DFT results

paratellurite (tellurium(IV) oxide)
functional: r2SCAN
band gap's slope at 300 K: -0.82 meV/K
band gap's zero point shift: -420 meV
band gap's shift at 300 K: -574 meV
band gap's change from 0 to 300 K: -154 meV
mean electronic permittivity: 5.00
expt.: electronic permittivity = 5.38 (alpha, tetragonal paratellurite, single crystal, along c, 300 K, FT-IR reflectance)

NaCu(CO3)2 in No. 148
functional: r2SCAN
nearest neighbours (C–O): 1.28 Å
nearest neighbours (Cu–O): 1.99 Å
nearest neighbours (Na–O): 2.36 Å

lithium(100) [Im-3m] on vanadium phosphide (10-10) [P6_3/mmc]
functional: r2SCAN+rVV10
work of separation: 1.89 J/m²
shortest distance across: 2.40 Å
contact potential: -1.85 eV

gadolinium antimonide (100) [Fm-3m] on sodium yttrium sulfide (10-14) [R-3m]
functional: r2SCAN+rVV10
shortest distance across: 2.95 Å
interface dipole: 0.48 eV

cesium lithium cadmium antimonide Cs2LiCdSb2 in No. 72
functional: r2SCAN+rVV10
volume: 35.7 Å³ per atom

Ta4Nb4Mo3 in C2/m
functional: r2SCAN
formation energy: -0.07 eV per atom

C18H16N2S2 in P21/c
functional: r2SCAN+rVV10
mean Bader charge (C): 0.07 e
mean Bader charge (H): 0.07 e
mean Bader charge (N): -1.30 e
mean Bader charge (S): 0.12 e

CaAu4Cd2 in I4/mmm
functional: PBEsol+SOC
plasma energy (a): 5.3 eV
plasma energy (c): 4.8 eV

Sn0.929Zr0.071O2 in P42/mnm, random alloy
functional: HSE06
theoretical band gap with spin-orbit coupling: 3.09 eV
theoretical gap bowing: -0.98 eV

titanium vanadium oxide Ti2VO5 in No. 15, start: r²SCAN
functional: G₀W₀@r2SCAN
splitting of the conduction edge between the spins by G0W0 from r2SCAN: 0.00 eV
splitting of the valence edge between the spins by G0W0 from r2SCAN: 0.00 eV

Ti4PTe5 in C2/m
functional: r2SCAN
unscreened plasma energy of free electrons: 2.12 eV
least unscreened plasma energy over polarisations: 1.25 eV
lowest plasmon: 18.11 eV
sunlight absorbed by an opaque piece: 53 %
daylight through a 10 nm film: 38 %
width of hyperbolic range: 0.00 eV

copper tantalum sulfide CuTaS3 in No. 62, (001) surface plane
functional: r2SCAN
surface ionization energy: 5.74 eV

ordered BiGa0.5Al0.5O3 in No. 14
functional: r2SCAN
field gradient Vzz (Bi): -13.4 ×10²¹ V/m²
field gradient's asymmetry (Bi): 0.16
quadrupole coupling size (Bi): 137 MHz
highest NQR line (Bi): 22.7 MHz
field gradient Vzz (Ga): -0.20 ×10²¹ V/m²
field gradient's asymmetry (Ga): 0.85

TiSTe in No. 156
functional: r2SCAN+rVV10
remark: without LO-TO splitting
highest zone-center phonon: 355 cm⁻¹

BaLu2O4 in Pnma, at 600 K
functional: r2SCAN
frequency below which heat is carried in 100 nm grains (50%): 72 cm-1
frequency below which heat is carried in 100 nm grains (90%): 145 cm-1

intermetallic EuCdSn in No. 186
functional: HISS
spin polarisation near the Fermi level: 38.54 %
largest spin moment on one atom: 6.998 μB

intermetallic Ta2RhAu in No. 139
functional: r2SCAN
unscreened plasma energy of free electrons: 6.02 eV
lowest plasmon: 14.22 eV
plasmonic quality −ε1/ε2 at 633 nm: 0.35
sunlight absorbed by an opaque piece: 36 %
daylight through a 10 nm film: 20 %
width of hyperbolic range: 0.00 eV

barium cobalt oxide BaCo3O6 in No. 12, at 300 K
functional: r2SCAN+U
median speed (heat carriers along the worst direction): 3.0 km/s
median lifetime (heat carriers along the worst direction): 21 ps

intermetallic TmNi4Au in No. 216
functional: r2SCAN
absorption of a small sphere in water (400 to 700 nm): 20 μm²/μm³
absorption of a small sphere in water (700 to 1350 nm): 3.6 μm²/μm³

uranium diarsenide (UAs2) in No. 129
functional: PBE+D3
remark: in its own antiferromagnetic order
magnetic moment: 0.00 μB per atom

intermetallic ZrAuGa in No. 216
functional: SCAN+rVV10
hole mass (harmonic mean over directions): 0.818 m_e

hexagonal trirubidium antimonide, Rb self-interstitial, in the growth that favours it most
functional: r2SCAN+rVV10 with HSE06 band edges
formation energy with Fermi level in mid gap: -0.41 eV

intermetallic YCo3 in No. 63
functional: r2SCAN
magnetic moment: 1.05 μB per atom
expt.: YCo3 (R-3m): net moment = 0.45 μB/atom (by vibrating-sample magnetometry, on a powder)

zinc(II) oxide (ZnO) in No. 186
functional: r2SCAN
highest polar longitudinal frequency: 563 cm-1
expt.: ZnO (wurtzite, P63mc): zone-centre LO phonon = 584 cm⁻¹ (single crystal, A1, Raman spectroscopy)